First-principles data

Task: estimate the r2SCAN+rVV10 result for RbHg₂PBr₂ [P-4m2, No. 115] (remark: or more).
Answer: hole mass in the heaviest direction 50 mₑ

Q: What does PBEsol, for the best-conducting or the mean polarisation give for NaBa₂Tl₉ [P4/mmm, No. 123] (wavelength: 633, thickness: 10)?
A: The energy of the lowest plasmon for the best-conducting or the mean polarisation is 9.44 eV.

Q: What does r2SCAN+rVV10 give for LuAuS₂ [R-3m, No. 166]?
A: The volume is 25 Å³ per atom.

Task: estimate the DFT (r2SCAN) result for Li₂BeP₂ [P-42₁m, No. 113].
Answer: magnetic moment 0.0 μB per atom

Q: What does r2SCAN+D4 give for (SBrF₂)(BF₄) [P2₁/m, No. 11]?
A: The density is 2.84 g/cm³ and the energy above competing phases is 39 meV/atom.

Task: estimate the DFT (PBEsol) result for Cd₃HgZnTe₅ [Cm, No. 8].
Answer: hole mass (harmonic mean over directions) 0.092 m_e

Task: estimate the hybrid DFT (HSE06) result for Rb₂TlLuF₆ [P2₁, No. 4].
Answer: volume 22 Å³ per atom

Task: estimate the r2SCAN+rVV10, from the optical spectrum result for ZrRe [Pm-3m, No. 221].
Answer: plasma energy of the free electrons 7.86 eV

Task: estimate the rSCAN result for AlB2-type YB2 [P6/mmm] (+1.5% uniaxial strain along [1-100]).
Answer: volume 12 Å³ per atom
As measured, unstrained YB2 (P6/mmm) has a volume of 12.12 Å³/atom (diffraction).

Task: estimate the DFT (r2SCAN) result for TlMn₃AlO₈ [R-3m, No. 166].
Answer: density 4.62 g/cm³, energy above competing phases 11 meV/atom and cohesive energy 5.05 eV/atom

Q: What does DFT (r2SCAN) give for BaGe₄ [I4/mmm, No. 139]?
A: The width of the hyperbolic range of photon energy is 0.00 eV, the chroma C* is 1, the lightness L* is 79, the redness a* is 0.00, the yellowness b* is -1 and the least plasma energy over polarisations is 3.95 eV.

Task: estimate the hybrid DFT (HSE06) result for AgBa₂SbO₆ [I4/m, No. 87].
Answer: computed least direct gap 2.05 eV